Calculated properties

When Mg3Y4Bi (R-3m, #166) is calculated with DFT-PBEsol, the N(E) within ~0.2 eV of EF is 0.774 states/eV per atom, the polycrystalline shear modulus in the Voigt-Reuss-Hill approximation is 23.20 GPa, the E_Hill is 60.06 GPa, the C11 is 94.90 GPa, the C12 is 32.53 GPa and the C13 is 18.48 GPa.
We ran DFT (r2SCAN) on Co2Al5 (C2/m) and found that its N(E) within ~0.2 eV of EF is 0.343 states/eV per atom.
When gallium selenide (I4/mmm, #139) is calculated with DFT (LDA), the N(E) within ~0.2 eV of EF is 0.222 states/eV per atom and the ⟨vF⟩ is 4.003 10⁵ m/s.
When FeC2N2S2 (C2/m, #12) (+1.5% [100] uniaxial strain, lateral dimensions fixed) is calculated with rVV10 (remark: not the ground state), the N(E) within ~0.2 eV of EF is 0.399 states/eV per atom, the spin polarisation near the Fermi level is -95.08 %, the highest spin magnetic moment among all atomic sites is 3.247 μB, the E_strained − E_unstrained is 1.336 meV atom⁻¹ and the uniaxial normal stress (compression negative) is 1.744 GPa. As measured, unstrained FeC2N2S2 (C2/m) has an ordered moment of 4.95 μB (for Fe, 10 K, neutron powder diffraction).
When Pt2PdSe6 (P-31m, #162) ([11-20]–[1-100] shear strain: +1.5%) is calculated with r²SCAN+D3(BJ), the N(E) within ~0.2 eV of EF is 0.237 states/eV per atom, the E_strained − E_unstrained is 0.830 meV atom⁻¹ and the σ_shear is 0.868 GPa.
When cubic niobium-tin (-0.8% [001] uniaxial strain) is calculated with DFT (r2SCAN), the N(E) within ~0.2 eV of EF is 1.303 states/eV per atom, the E_strained − E_unstrained is -0.759 meV atom⁻¹ and the uniaxial normal stress (compression negative) is -0.245 GPa.
When RhNiSb (P4/nmm, #129) is calculated with vdW-DF2, the N(E) within ~0.2 eV of EF is 0.227 states/eV per atom.
When Pb2SnHgTe4 (Cmmm) is calculated with TM, the N(E) within ~0.2 eV of EF is 0.264 states/eV per atom.
We ran rMS-RPBEl on TaRuAgO6 (P312) and found that its N(E) within ~0.2 eV of EF is 0.262 states/eV per atom, its spin polarisation near the Fermi level is 78.44 % and its highest spin magnetic moment among all atomic sites is 1.549 μB.
We ran SOGGA11 on RbTlRuF6 (F-43m, #216) (remark: doubtful: the average over energy may be far from the value at the Fermi level itself, and can even change the other way) and found that its N(E) within ~0.2 eV of EF is 0.907 states/eV per atom.
We ran DFT-PBEsol on the (100) facet of cerium gallate (Pnma, #62) (5.5 Å slab) and found that its N(E) within ~0.2 eV of EF is 1.529 states/eV per atom, its spin polarisation near the Fermi level is 94.93 % and its highest spin magnetic moment among all atomic sites is 0.799 μB.
When Cd2Y (Fd-3m, #227) is calculated with DFT (r2SCAN), the N(E) within ~0.2 eV of EF is 0.845 states/eV per atom, the direction-averaged ωp is 4.013 eV and the direction-averaged resistivity scaling figure of merit (ρ0λ) is 14.40 10⁻¹⁶ Ω m².